DFT results

We ran DFT (r2SCAN) on NaAgBr2 (space group R-3m, no. 166) and found that its ρ_calc is 4.78 g/cm3, its E_hull (compound itself excluded from the hull) is 11 meV per atom and its energy of cohesion is 2.77 eV/atom.

When RbCo2H6 (space group Fd-3m, no. 227) is calculated with DFT (r2SCAN), the ρ_calc is 4.56 g/cm3, the energy of cohesion is 2.76 eV/atom and the DOS at E_F is 0.12 per eV per atom.

When KAg4Cl5 (space group I-4, no. 82) is calculated with DFT (r2SCAN), the ρ_calc is 3.94 g/cm3, the E_hull (compound itself excluded from the hull) is 52 meV per atom and the energy of cohesion is 2.79 eV/atom.

We ran r²SCAN+D4 on Ti2Se (space group R3m, no. 160) and found that its ρ_calc is 5.56 g/cm3, its E_hull (compound itself excluded from the hull) is 187 meV per atom and its DOS at E_F is 0.64 per eV per atom.

We ran DFT (r2SCAN) on Ti3Fe4Al (space group I4/mmm, no. 139) and found that its ρ_calc is 6.64 g/cm3, its E_hull (compound itself excluded from the hull) is 44 meV per atom, its energy of cohesion is 4.78 eV/atom and its DOS at E_F is 0.54 per eV per atom.

When Cs2O2 (space group Immm) is calculated with r²SCAN+rVV10, the ρ_calc is 4.86 g/cm3, the E_hull (compound itself excluded from the hull) is -88 meV per atom and the energy of cohesion is 3.04 eV/atom. As measured, it has a density of 4.7 g/cm³ (orthorhombic).

We ran DFT (r2SCAN) on TmCu2ScS4 (space group P2/m, no. 10) and found that its ρ_calc is 5.18 g/cm3 and its E_hull (compound itself excluded from the hull) is 21 meV per atom.

We ran r²SCAN+rVV10 on Zr(HPO3)2 (space group P-3) and found that its ρ_calc is 3.08 g/cm3, its E_hull (compound itself excluded from the hull) is -28 meV per atom and its energy of cohesion is 5.50 eV/atom.

We ran DFT-PBEsol on hcp Ag (space group P63/mmc, no. 194) and found that its ρ_calc is 10.76 g/cm3, its average nearest-neighbor distance ⟨d_NN⟩ is 2.852 angstrom, its cell length a is 2.852 angstrom, its unit-cell parameter c is 4.726 angstrom and its mean bond length between the Ag site and its 12 nearest neighbours is 2.866 angstrom. Measurements on it find a = 2.93, c = 4.79 Å (diffraction). Measurements on Ag (Fm-3m) find a density of 10.5 g/cm³ (bulk).

When Li3NiGa2 (space group Imm2, no. 44) is calculated with DFT (r2SCAN), the ρ_calc is 4.61 g/cm3, the E_hull (compound itself excluded from the hull) is 28 meV per atom, the energy of cohesion is 2.82 eV/atom and the DOS at E_F is 0.34 per eV per atom.

We ran DFT (r2SCAN) on Ir2BeGa (space group Fm-3m, no. 225) (non-spin-polarized) and found that its ρ_calc is 15.48 g/cm3, its energy of cohesion is 5.75 eV/atom and its DOS at E_F is 0.19 per eV per atom.

We ran DFT (r2SCAN) on KCd2 (space group P6/mmm, no. 191) and found that its ρ_calc is 4.43 g/cm3 and its DOS at E_F is 0.55 per eV per atom.

When Zr5SiSb3 (space group P63/mcm, no. 193) is calculated with DFT (r2SCAN), the ρ_calc is 7.47 g/cm3, the energy of cohesion is 5.42 eV/atom and the DOS at E_F is 0.42 per eV per atom.

When Nb3Ni4Sb4 (space group P-43m) is calculated with DFT (r2SCAN), the ρ_calc is 7.96 g/cm3, the energy of cohesion is 4.61 eV/atom and the DOS at E_F is 0.98 per eV per atom.

We ran DFT-PBE on LaNi4B4 (space group P42/n) and found that its ρ_calc is 6.94 g/cm3, its E_hull (compound itself excluded from the hull) is 78 meV per atom, its energy of cohesion is 5.75 eV/atom and its DOS at E_F is 0.38 per eV per atom.

We ran DFT (r2SCAN) on Li2SiSe3 (space group Cmc21, no. 36) and found that its ρ_calc is 3.35 g/cm3 and its energy of cohesion is 3.57 eV/atom.

When W2O5Cl2 (space group C2/m) is calculated with r²SCAN+D4, the ρ_calc is 5.37 g/cm3 and the E_hull (compound itself excluded from the hull) is 9 meV per atom.

We ran r²SCAN+D4 on ThAsI (space group R-3m, no. 166) and found that its ρ_calc is 6.61 g/cm3 and its E_hull (compound itself excluded from the hull) is 141 meV per atom.

When Sc2GaAlN4 (space group R3m, no. 160) is calculated with DFT-PBEsol, the ρ_calc is 5.028 g/cm3, the average nearest-neighbor distance ⟨d_NN⟩ is 2.138 angstrom, the cell length a is 3.058 angstrom, the unit-cell parameter c is 29.69 angstrom and the mean bond length between the Ga site and its 6 nearest neighbours is 2.140 angstrom.

When NaScTe2 (space group P-3m1) is calculated with DFT (r2SCAN), the ρ_calc is 4.78 g/cm3, the E_hull (compound itself excluded from the hull) is 84 meV per atom and the energy of cohesion is 3.74 eV/atom.

We ran r²SCAN+U on Mn2(CO3)(SeO3) (space group Pmn21, no. 31) and found that its ρ_calc is 4.24 g/cm3 and its E_hull (compound itself excluded from the hull) is 48 meV per atom.

We ran r²SCAN+rVV10 on CsInBr4 (space group I41/a, no. 88) and found that its ρ_calc is 3.93 g/cm3, its E_hull (compound itself excluded from the hull) is 51 meV per atom and its energy of cohesion is 2.93 eV/atom.

When WO3 (space group Cc, no. 9) is calculated with DFT (r2SCAN), the ρ_calc is 5.70 g/cm3 and the energy of cohesion is 6.41 eV/atom. As measured, WO3 (P21/c) has a density of 7.16 g/cm³ and a cohesive energy of 2439.8 kJ/mol (atomisation enthalpy at 298 K).

We ran DFT (r2SCAN) on Ca3Mn2Ni7 (space group R3m, no. 160) and found that its ρ_calc is 5.87 g/cm3, its energy of cohesion is 3.89 eV/atom and its DOS at E_F is 0.646 per eV per atom.